Computed values

Task: estimate the r2SCAN+rVV10 result for Cu3NpBr8 in R-3m, No. 166.
Answer: calculated band gap 0.00 eV

Q: What does r2SCAN+rVV10 give for Ce4Ge2Bi in I-42d?
A: The bulk modulus is 50 GPa.

Task: estimate the HSE06 with spin–orbit coupling result for p-type transport in SnPO3F in P21/c, No. 14.
Answer: highest power factor over relaxation time (with a coefficient of at least 100 microvolt per K, 300 K) 8.4 ×10¹⁰ W/(m K² s)

Task: estimate the DFT (r2SCAN) result for TaPd6Zn in P4/mmm.
Answer: nearest neighbours (Pd–Pd) 2.74 Å, nearest neighbours (Ta–Pd) 2.74 Å and nearest neighbours (Pd–Zn) 2.77 Å

Task: estimate the HSE06+D3 result for CdSn3Zn2O6 in Pm, No. 6.
Answer: lattice constant a 6.584 Å, lattice constant b 3.360 Å and lattice constant c 9.511 Å

When unstrained AlP (F-43m) is measured, the electronic permittivity is 7.54. When unstrained AlP (zincblende, F-43m) is measured, the refractive index is 3 (300 K).
Q: What does DFT-LDA give for zinc-blende AlP in F-43m, No. 216 (strained +3% in shear between [110] and [001])?
A: The mean electronic relative permittivity is 8.432 and the long-wavelength refractive index (mean over directions) is 2.904.

Task: estimate the DFT (r2SCAN) result for HfFe3P2 in C2/m, No. 12.
Answer: calculated band gap with spin-orbit coupling 0.00 eV

Q: What does DFT (r2SCAN) give for YZr2Ru3 in P4/mmm, No. 123?
A: The elastic constant (C11) is 319 GPa, the elastic constant (C12) is 91.8 GPa, the elastic constant (C13) is 88.8 GPa, the elastic constant (C33) is 301 GPa, the elastic constant (C44) is 59.0 GPa and the elastic constant (C66) is 60.0 GPa.

Q: What does r2SCAN+U give for the (10-10) surface of Sr3Cr2MoO9 in P-3m1 (ending in half a plane of O over SrCrO, 2 O and SrMoO, from the bulk band edges)?
A: The surface ionization energy is 5.40 eV.

Task: estimate the DFT (r2SCAN) result for Ta4CoAl in P4/mcc, No. 124.
Answer: shear modulus 107 GPa, Young's modulus 272 GPa, Poisson ratio 0.28, density 13.7 g/cm³, hydrostatic bulk modulus 202 GPa and universal anisotropy index 0.13

Q: What does DFT (PBEsol) give for a (110)-oriented film of CdSnSb2 (thickness ≈ 14 Å, Bi substituted for the outermost Sb)?
A: The mean distance to the nearest neighbour is 2.801 Å, the height between the outermost atoms is 12.68 Å and the distance from a replaced site to the nearest atom of the rest of the film is 2.812 Å.

Q: What does DFT (r2SCAN) give for Rb2W3O9(TeO3) in P31c, No. 159 (T = 600 K)?
A: The lattice thermal conductivity is 0.91 W/(m K), the isotopically pure lattice thermal conductivity is 0.91 W/(m K), the lattice thermal conductivity in 100 nm grains is 0.89 W/(m K), the lattice thermal diffusivity is 0.38 mm²/s, the isochoric heat capacity is 2.42 MJ/(m³ K) and the heat capacity weighted anharmonic linewidth percent of frequency is 7.0.

Q: What does DFT (PBEsol) give for Cd2AuAg6Zn3 in C2/m, No. 12?
A: The volume is 16.5 Å³/atom.

Task: estimate the r2SCAN with spin–orbit coupling result for Co2Pd6Cu in Fmmm, No. 69.
Answer: spin magnetisation 0.55 T

Q: What does r2SCAN with HSE06 band edges give for a Sb substitutional on Ge in Cd2SnGeP4 in I-4, No. 82?
A: The transition level above valence band (+1/0) is 1.36 eV and the transition level below conduction band (+1/0) is 0.03 eV.

Q: What does hybrid DFT (HSE06) give for C24H20Cl2CuN4O4 in P-1, No. 2?
A: The sizes of the largest moments within atomic spheres (Cu) is 0.72 μB.

Task: estimate the hybrid DFT (HSE06) result for K2NaPaO4 in P2/m.
Answer: calculated least direct gap 5.12 eV, calculated band gap with spin-orbit coupling 4.91 eV and calculated least direct gap with spin-orbit coupling 4.97 eV

Q: What does r2SCAN+rVV10 give for Fm-3m SrS(100) on Fddd InOF(101), fit 2?
A: The work of separation is 0.643 J/m², the shortest distance across is 2.39 Å and the interface dipole is -0.757 eV.

Task: estimate the DFT (r2SCAN) result for W4Mn3 in P6/mmm, No. 191.
Answer: states at the Fermi level per eV per atom of its element (W 5d) 0.50 and states at the Fermi level per eV per atom of its element (Mn 3d) 0.59

Task: estimate the r2SCAN+rVV10 result for NbOF3 in P42/mnm, No. 136.
Answer: hole mass (along c) 0.54 m_e

Q: What does DFT (r2SCAN) give for TbIrP in I41md, No. 109 (remark: 4f levels left out)?
A: The calculated band gap is 0.00 eV.

As measured, PbBiO2Cl (Cmcm) has an optical gap of 2.45 eV (at an unstated temperature, by diffuse reflectance, on a powder).
Task: estimate the HSE06+D3 result for PbBiO2Cl in Cmcm, No. 63.
Answer: calculated band gap 2.98 eV

Task: estimate the DFT (r2SCAN) result for BaNiSe2 in P4/nmm, No. 129.
Answer: electrons per atom (filled shells, Ba 5p) 6.0, band centre from the Fermi level (filled shells, Ba 5p) -13.11 eV, electrons per atom (filled shells, Ni 3d) 8.7, band centre from the Fermi level (filled shells, Ni 3d) -2.29 eV, electrons per atom (filled shells, Se 4p) 5.0 and band centre from the Fermi level (filled shells, Se 4p) -2.88 eV

Task: estimate the r2SCAN+U result for NaV2O4 in Pmc21.
Answer: energy above hull 0.0 meV/atom and density 4.42 g/cm³